First-principles data

When L10 AuCu (P4/mmm) (at 6 GPa) is calculated with PBE, the volume is 14.4 Å³ per atom. In experiments on AuCu (P4/mmm) at ambient pressure, the volume is 14.39 Å³/atom (diffraction).

We ran r²SCAN on α-MoTe2 and found that its energy of formation is -0.30 eV per atom. In experiments on MoTe2 (P21/m), the formation enthalpy is -84 kJ/mol (powder, 298.15 K, quoted from O'Hare and Hope).

When CsHg4P3 (Amm2) is calculated with r²SCAN, the density is 7.05 g/cm³, the energy above competing phases is 271 meV/atom and the cohesive energy is 1.56 eV/atom.

When NaCl-type ScP is calculated with PBEsol, the resistivity at 300 K is 12.3 μΩ cm.

When hexagonal LiPt (P-6m2, no. 187) is calculated with PW91, the resistivity times mean free path, ρλ (along c) is 29.99 10⁻¹⁶ Ω m².

When CuGaS2 (Cm) is calculated with HSE06, the calculated band gap is 1.60 eV. In the lab, CuGaS2 (chalcopyrite, I-42d) shows a band gap of 2.5 eV (298 K, direct).

We ran PBEsol on cubic SrTiO3 (Pm-3m) and found that its mean electronic relative permittivity is 6.357. Experimentally, it has an electronic permittivity of 6.1 (refractive index squared).

When rutile SnO2 (P42/mnm) (-0.5% biaxial strain in the (001) plane) is calculated with PBEsol, the strain normal to the (001) plane is 0.368 %.

When trigonal Ta2O2N (P-3m1, no. 164) is calculated with r2SCAN+rVV10, the density is 11.88 g/cm³, the energy above competing phases is 311 meV/atom, the cohesive energy is 7.47 eV/atom and the states at Fermi level is 0.25 per eV per atom.

When half-Heusler GdAuPb is calculated with r²SCAN, the net moment is 0.00 μB per atom.

When tetragonal HoSeF (P4/nmm, no. 129) (compare: structure) is calculated with PBEsol (remark: 4f levels left out), the volume in PBEsol is 16.82 Å³ per atom and the formation energy in PBEsol is -2.912 eV per atom.

We ran a calculation of effective masses (r2SCAN on HSE06's structure, without spin-orbit coupling) on trigonal CaMgZnP2 (P3m1, no. 156) and found that its hole mass in the lightest direction is 0.48 mₑ, its hole mass in the heaviest direction is 0.69 mₑ, its holes' distance to the next band at their edge is 0.00 eV, its electrons' least distance to the next band, among the states near their edge is 1.30 eV and its holes' least distance to the next band, among the states near their edge is 0.00 eV.

When orthorhombic BaGdFe2O5 (Pmma, no. 51) is calculated with r2SCAN+U, the energy of formation is -2.58 eV per atom.

We ran PBEsol on HfZr3N4 (I4/mmm) and found that its density of states within about 0.2 eV of the Fermi level is 0.308 states/eV per atom, its shear modulus (Hill average) is 162.3 GPa, its Young's modulus (Hill average) is 406.7 GPa, its elastic constant C11 is 597.2 GPa, its elastic constant C12 is 114.1 GPa and its elastic constant C13 is 112.4 GPa.

When cubic Eu6In2HCl (Fm-3m, no. 225) is calculated with r²SCAN, the energy of formation is -0.70 eV per atom.

We ran PBEsol on tetragonal RuIrGeSi (P4mm, no. 99) and found that its resistivity times mean free path, ρλ (mean over directions) is 10.07 10⁻¹⁶ Ω m², its resistivity times mean free path, ρλ (in the basal plane) is 10.16 10⁻¹⁶ Ω m², its resistivity times mean free path, ρλ (along c) is 9.883 10⁻¹⁶ Ω m², its Poisson's ratio (Hill average) is 0.381, its longitudinal speed of sound in a polycrystal is 5.158 km/s and its transverse speed of sound in a polycrystal is 2.265 km/s.

When orthorhombic CuTe is calculated with r²SCAN, the density is 6.57 g/cm³, the cohesive energy is 3.16 eV/atom and the states at Fermi level is 0.35 per eV per atom. In experiments on it, the density is 7.09 g/cm³ (orthorhombic, 298 K) and the cohesive energy is 578 kJ/mol (heats of formation).

When CsNbCl6 (F-43m) is calculated with PBE, the density is 2.39 g/cm³, the energy above competing phases is -35 meV/atom and the cohesive energy is 3.60 eV/atom.

When tetragonal Mn4FeH (I4/m, no. 87) is calculated with r²SCAN, the volume is 11.5 Å³ per atom.

We ran PBEsol on trigonal W2Nb (P-3m1, no. 164) and found that its lowest optical phonon at the zone centre (negative if imaginary) is 156.4 cm⁻¹, its resistivity from phonons at 300 K (in the basal plane) is 3.591 μΩ cm, its resistivity from phonons at 300 K (along c) is 3.732 μΩ cm, its electron-phonon coupling constant λ is 0.204 and its electrons' mean free path at 300 K is 23.22 nm.

When NaZnPS4 (I-4) is calculated with HSE06, the calculated band gap is 3.47 eV.

We ran r2SCAN, for the best-conducting or the mean polarisation on LiCaCd (Imm2) and found that its energy of the lowest plasmon for the best-conducting or the mean polarisation is 8.57 eV.

We ran r2SCAN+rVV10 on monoclinic AgCuGa2Te2Se2 (C2, no. 5) and found that its density is 5.86 g/cm³, its energy above competing phases is 34 meV/atom and its cohesive energy is 3.37 eV/atom.

When a sheet of Ga2TeSe (P63mc) (1 layer) is calculated with PBE+D3(BJ), the cleavage energy is 0.31 J/m².

When rhombohedral Cu3TeS3Br (R3m, no. 160) is calculated with r2SCAN+rVV10, the calculated band gap is 0.99 eV.

When tetragonal CsInAs (P4/nmm, no. 129) is calculated with r2SCAN+rVV10, the net moment is 0.00 μB per atom.

We ran PBEsol on monoclinic ordered Ge0.5Si2.5N4 (Pm, no. 6) (under biaxial strain of -1.2% in the (100) plane) and found that its static permittivity is 8.5.

We ran r2SCAN+U fit to orders, Monte Carlo on monoclinic TiVF6 (P21/c, no. 14) and found that its Curie temperature by the fit to orders is 33 K.

When monoclinic KTl2Ag3S3 (P21/m, no. 11) is calculated with r2SCAN+rVV10, the net moment is 0.00 μB per atom.

We ran PBEsol on cubic ZrN (Fm-3m, no. 225) (in the unit cell of TiN) and found that its electron-phonon coupling constant λ is 0.510 and its electrons' mean free path at 300 K is 12.55 nm.

We ran r²SCAN on Li4Al3Ge3O12Cl (P-43n) (remark: without LO-TO splitting) and found that its top optical phonon is 908 cm⁻¹.

We ran MACE-MPA-0 (machine-learned potential) on rhombohedral CdCoO2 (R-3m, no. 166) (-3.6% biaxial (11-20) strain at constant perpendicular cell length) and found that its energy relative to the unstrained cell is 36.52 meV/atom and its mean in-plane stress, positive in tension is -14.64 GPa.